[HSE06 + SOC] Sr3Se2S [P-3m1, trigonal], hole carriers: peak τ-scaled power factor σS²/τ at 300 K = 5.7 ×10¹⁰ W/(m K² s), peak τ-scaled power factor σS²/τ at 600 K = 14 ×10¹⁰ W/(m K² s), peak τ-scaled power factor σS²/τ at 900 K = 23 ×10¹⁰ W/(m K² s)
[DFT (PBEsol)] Sn3Pb2MgTe6 [C2/m, monoclinic], substitutional bismuth on the tin site (BiSn) (site 2 of 2), dopant: Bi, 11.1% (remark: doubtful: the k-mesh, or the interpolation on it, may be too coarse): lattice parameter a = 19.29 Å, cell length b = 4.434 Å, c = 9.000 Å
[r2SCAN meta-GGA] Au3Al [Pmmn]: mean net atomic charge of Au from Bader analysis = -0.60 e, mean net atomic charge of Al from Bader analysis = 1.79 e
[MACE-MPA-0 (machine-learned potential)] Ga2InBAs4 [R3m, rhombohedral]: mean atomic volume = 22.8 Å³ per atom
[r2SCAN meta-GGA] VTi6Te2 [P-62m, hexagonal]: saturation magnetization = 0.21 T, spin polarization ratio at the Fermi level = 45 %
[r2SCAN meta-GGA] Ba3ScRhBi4 [P-4m2]: mean atomic volume = 35.7 Å³ per atom
[LAK] CdCu2GeSSe3 [Cm, monoclinic], 4 GPa: calculated energy gap = 0.80 eV
[r2SCAN meta-GGA] ZnAu2Zr [Fm-3m, cubic]: Zr 4d orbital occupancy per atom = 3.4, mean energy of the filled zirconium 4d states measured from the Fermi level = -2.74 eV, Au 5d orbital occupancy per atom = 9.6, mean energy of the filled gold 5d states measured from the Fermi level = -5.15 eV, Zn 3d orbital occupancy per atom = 10, mean energy of the filled zinc 3d states measured from the Fermi level = -7.54 eV
[r2SCAN meta-GGA] Ba3SiO [Imma, orthorhombic]: r2SCAN gap without SOC = 0.19 eV [measured: Ba3SiO (orthorhombic inverse perovskite, Pnma): band gap 0.62 eV (ceramic, 300 K, diffuse reflectance)]
[r2SCAN shifted to the HSE06 gap + SOC] BaBiSe3 [P212121]: calculated blueshift of the absorption onset from the bandgap = 0.34 eV, absorption threshold for vertical transitions at α = 10 μm⁻¹ = 1.57 eV, α at 589 nm (direct transitions only) = 28 per μm, maximum theoretical PV efficiency for a 0.5-micrometer-thick absorber (direct absorption only) = 20.8 %
[r2SCAN meta-GGA] InNi2CoB [P4/mmm, tetragonal]: reflectivity at 450 nm = 44 %, reflectivity at 550 nm = 45 %, reflectivity at 633 nm = 51 %, reflectivity at 650 nm = 52 %
[r2SCAN+rVV10] GaNi3Te2 [P6_3/mmc, hexagonal]: mean atomic volume = 18.1 Å³ per atom
[HSE06 hybrid DFT] wolframite-type TaGaO4, substitutional tungsten on the tantalum site (WTa): ZPL (h⁺ capture at q = 0) = 3.74 eV, lattice relaxation energy for hole capture by the 0 charge state = 0.99 eV, mean phonon energy ħω for hole capture at q = 0 = 84 meV, S (Huang–Rhys, lower bound) for h⁺ capture at q = 0 = 11.7, ΔEb (classical, nonradiative hole capture, q = 0) = 1.92 eV, luminescence band maximum for radiative capture of a hole by the defect with charge 0 = 2.75 eV
[r2SCAN meta-GGA] CaNi2In5 [Immm]: mean net atomic charge of Ca from Bader analysis = 1.43 e, mean net atomic charge of Ni from Bader analysis = -0.66 e, mean net atomic charge of In from Bader analysis = -0.02 e
[r2SCAN+rVV10 and r2SCAN] Cu2BaGeSe4 [P3_121, trigonal]: αe = 0.285, electron polaron binding energy = 5.8 meV, electron polaron effective mass = 0.13 m_0, hole polaron coupling constant (Froehlich alpha) = 0.621, Eb (hole polaron) = 13 meV, polaron effective mass mp* (holes) = 0.66 m_0
[r2SCAN+rVV10] C2H6N4NaO4P [C2/c, monoclinic]: band gap pressure coefficient = -84.3 meV/GPa, calculated slope of Eg versus the natural logarithm of volume = 1.96 eV, calculated slope of the minimum direct gap vs. ln(V/V0) = 1.80 eV, bulk modulus B = 23.3 GPa